DFT results

We ran r²SCAN on HfRhCu4 (F-43m) and found that its principal component of the electric field gradient at the hafnium site is 0.00 ×10²¹ V/m², its principal component of the electric field gradient at the rhodium site is 0.00 ×10²¹ V/m², its principal component of the electric field gradient at the copper site is -0.69 ×10²¹ V/m², its copper electric field gradient (EFG) asymmetry parameter is 0.00, its magnitude of CQ(Cu) is 3.66 MHz and its highest nuclear quadrupole resonance frequency of copper is 1.83 MHz.
We ran r2SCAN with HSE06 band edges on a Sn-for-Bi substitution (Sn_Bi) in monoclinic Bi2O3 (4e site at (0.02, 0.18, 0.36), most favorable growth conditions for the defect) and found that its formation energy (charge 0, Fermi level at VBM) is 1.75 eV and its formation energy (charge -1, Fermi level at VBM) is 3.43 eV.
When NbRuAl (P-6m2) is calculated with PET-OMAD-S (machine-learned potential) (remark: without LO-TO splitting), the highest-frequency Γ mode without LO–TO splitting is 365 cm⁻¹.
When neutral interstitial H (H_i) in Mn6N (C2/m) (supercell size: 28 atoms, chemical potential limit: Mn-rich) is calculated with SevenNet-l3i5 (machine-learned potential), the E_f is 0.08 eV.
When RuAl2 (Fddd) (-1% biaxial strain in the (001) plane) is calculated with HSE06, the calculated bandgap is 0.53 eV. Experimentally, unstrained RuAl2 (Fddd) has a band gap of 0.3 eV (polycrystal, 95% dense, Arrhenius fit of resistivity above 500 K).
We ran r2SCAN+rVV10 on a (101)-oriented La2Te surface (I4/mmm) (top layer a half layer of La, then Te) and found that its workfunction is 2.92 eV.
We ran r²SCAN on TiTaVIr (F-43m) and found that its shear elastic modulus is 96.0 GPa, its E-modulus is 251 GPa, its Poisson's ratio is 0.31, its theoretical density is 12.8 g/cc, its incompressibility K is 215 GPa and its universal elastic anisotropy index is 0.04.
When ordered ZnSiSb0.5As1.5 (C2) is calculated with HSE06, the calculated bandgap is 1.38 eV.